rVV10 gives hexagonal GaTe (+5.4% [11-20]/[1-100] shear strain) a density of states within about 0.2 eV of the Fermi level of 0.029 states/eV per atom, an energy relative to the unstrained cell of 6.752 meV/atom and a shear stress of 1.275 GPa.

HSE06 predicts that ordered Sn0.25Ge0.75S [Pm, No. 6] (constrained to the SnGe3Se4 lattice) has a theoretical smallest direct gap of 2.102 eV. As measured, Sn0.25Ge0.75S (Pnma) has a smallest direct gap of 1.43 eV (nanostructure, diffuse reflectance).

dielectric-dependent PBE0 predicts that the Hf0.7Zn0.3O1.7/4H-SiC insulator-semiconductor interface (remark: a learned potential made the glass) has a theoretical insulator gap of 5.577 eV.

r²SCAN gives the (001) surface plane of Ir4Sc3Zn [P4/mmm, No. 123] (Zn-terminated, with Ir beneath and, on the other side, Ir-terminated, with Sc beneath) a mean surface energy of 2.19 J/m² and a mean tensile surface stress averaged over directions of 1.7 N/m.

r²SCAN with HSE06 band edges predicts that the point defect Ni_{Pt} in cooperite (PtS) (optimal growth conditions for forming the defect) (remark: further charges may be stable) has a formation energy with Fermi level in mid gap of 0.16 eV.

r²SCAN predicts that La2InRhO6 [P21/c] has a hole mass (along b) of 2.2 m_e, a hole mass (along a) of 2.5 m_e and a hole mass (normal to the ab plane) of 3.0 m_e.

r²SCAN predicts that BIrZn [P2_1/m, No. 11] has a field gradient Vzz (Zn) of 7.94 ×10²¹ V/m², a field gradient's asymmetry (Zn) of 0.60, a quadrupole coupling size (Zn) of 23.4 MHz, a highest NQR line (Zn) of 6.62 MHz and a field gradient Vzz (B) of -0.90 ×10²¹ V/m².

r²SCAN gives Mg3O8SnZn3 [C2/m, No. 12] (constrained to the Mg3Zn3GeO8 lattice) a lowest optical phonon at the zone centre (negative if imaginary) of 89.89 cm⁻¹, a mean electronic relative permittivity of 3.655 and a long-wavelength refractive index (mean over directions) of 1.912.

r²SCAN predicts that Ba2H7InO7 [C2/c, No. 15] has a quadrupole coupling size (In) of 164 MHz and a highest NQR line (In) of 26.2 MHz.

r²SCAN predicts that AgAu4Mg2Zn [P4/mmm, No. 123] has a shear modulus of 25.5 GPa, a Young's modulus of 70.9 GPa, a Poisson ratio of 0.39, a density of 12.4 g/cm³, a hydrostatic bulk modulus of 109 GPa and a universal anisotropy index of 7.7.

HSE06 predicts that the (001) surface of CuSnBiSe3 [P21/m] (8.8 Å film) has a surface ionization energy of 5.0 eV.

PBEsol gives As2Bi3La6Sb [C2/m, No. 12] a density of states within about 0.4 eV of the Fermi level of 0.239 states/eV per atom, a shear modulus (Hill average) of 31.95 GPa, a Young's modulus (Hill average) of 81.17 GPa, a Poisson's ratio (Hill average) of 0.270, a longitudinal speed of sound in a polycrystal of 3.714 km/s and a transverse speed of sound in a polycrystal of 2.084 km/s.

r²SCAN+U predicts that CaNiO8Pt3 [R-3m, No. 166] has a magnetic moment of 0.0 μB/atom.

PET-MAD-S 1.6+D3(BJ) (machine-learned potential) gives CaCl4K2 [I4/mmm, No. 139] a bulk modulus of 22 GPa.

r²SCAN+rVV10 gives amorphous Si94Ca6 oxynitride with 52% N (remark: a learned potential made the glass; this method failed its lab check; its conductivities tend to be low) a Allen-Feldman thermal conductivity (100 K) of 0.456 W/(m K), a Allen-Feldman thermal conductivity (150 K) of 0.710 W/(m K), a Allen-Feldman thermal conductivity (200 K) of 0.901 W/(m K), a Allen-Feldman thermal conductivity (250 K) of 1.05 W/(m K), a Allen-Feldman thermal conductivity (400 K) of 1.30 W/(m K) and a Allen-Feldman thermal conductivity (500 K) of 1.40 W/(m K).

r²SCAN gives AgGaSeTe [Cc] (at 3 GPa) a lowest optical phonon at the zone centre (negative if imaginary) of 18.51 cm⁻¹.

HSE06 predicts that BiCsLi2 [Pmmn, No. 59] has a theoretical band gap of 0.9 eV.

HSE06+D3 predicts that YScO3 [R-3] has a theoretical least direct gap of 6.42 eV, a density of 4.77 g/cm³ and an energy above competing phases of 58 meV/atom. Experimentally, YScO3 (perovskite, Pnma) has a density of 4.931 g/cm³ (from unit-cell volume).

r²SCAN+U+rVV10 predicts that Cl4CsFe [Pnma, No. 62] has a nearest neighbours (Fe–Cl) of 2.20 Å and a nearest neighbours (Cs–Cl) of 3.50 Å.

r²SCAN+U predicts that CrO5SrV [C2/c, No. 15] (T = 300 K) has a cubic forces at classical thermal displacements percent of harmonic of 15, a four phonon percent of heat carrying phonons scattering of 7 and a tunnelling percent of conductivity of 9.

r²SCAN predicts that Ca3In2O6 [Pmc2_1, No. 26] has a highest polar longitudinal frequency of 621 cm-1.

HSE06 predicts that ordered Ba0.75Sr0.25C2 [C2, No. 5] has a lowest optical phonon at the zone centre (negative if imaginary) of 46.32 cm⁻¹.

r²SCAN+rVV10 gives Cl6In2RbSc [R-3, No. 148] a nearest neighbours (Sc–Cl) of 2.48 Å, a nearest neighbours (In–Cl) of 3.01 Å and a nearest neighbours (Rb–Cl) of 3.20 Å.

r²SCAN shifted to the HSE06 gap gives ErN2P [P2_1/m, No. 11] a refractive index at 589 nm (along b) of 1.86, a refractive index at 589 nm (nearly perpendicular to the ab plane) of 2.40 and a refractive index at 589 nm (at 8° from a) of 2.47.

r²SCAN predicts that Na2Sr6Rh [Fm-3m] has a mean interband ε2 from 800 to 2500 nm of 28.

r²SCAN predicts that As2SeTeZr2 [Imm2, No. 44] has a plasma frequency of 0.60 eV, a rms Fermi velocity of 2.53 ×10⁵ m/s, a resistivity times mean free path of 408 ×10⁻¹⁶ Ω m², a lowest plasma frequency of 0.36 eV, a highest plasma frequency of 0.79 eV and a resistivity times mean free path along best axis of 257 ×10⁻¹⁶ Ω m².

r²SCAN gives ScZrGe2 [P2/c] a quadrupole coupling size (Zr) of 4.20 MHz and a highest NQR line (Zr) of 1.22 MHz.

r²SCAN+U predicts that Mo3O8ScZn [Cc, No. 9] has a quadrupole coupling size (Sc) of 6.69 MHz and a highest NQR line (Sc) of 1.30 MHz.

AK13 predicts that high-temperature hexagonal Al2BaO4 has a theoretical band gap of 6.8 eV. When Al2BaO4 (P63) is measured, the optical gap is 6.5 eV (roughly, at 10 K, by ultraviolet excitation spectroscopy, on a powder).

r²SCAN+rVV10 predicts that P4/mmm TiAlN2(001) [rock salt (100)]/Pna2_1 CdP2(100) (remark: this method failed a lab check: work of separation) has a work of separation of 1.00 J/m².

PBEsol predicts that F2GeN2Sr2 [P-3m1, No. 164] (remark: without LO-TO splitting) has a highest zone-center phonon of 993 cm-1.

r²SCAN+rVV10 with HSE06 band edges predicts that the Pm-3m SrZrO3(100)/I4/mmm Sr2ZnN2(001) interface has a valence offset (film less substrate) of -1.35 eV and a conduction offset (film less substrate) of 1.87 eV.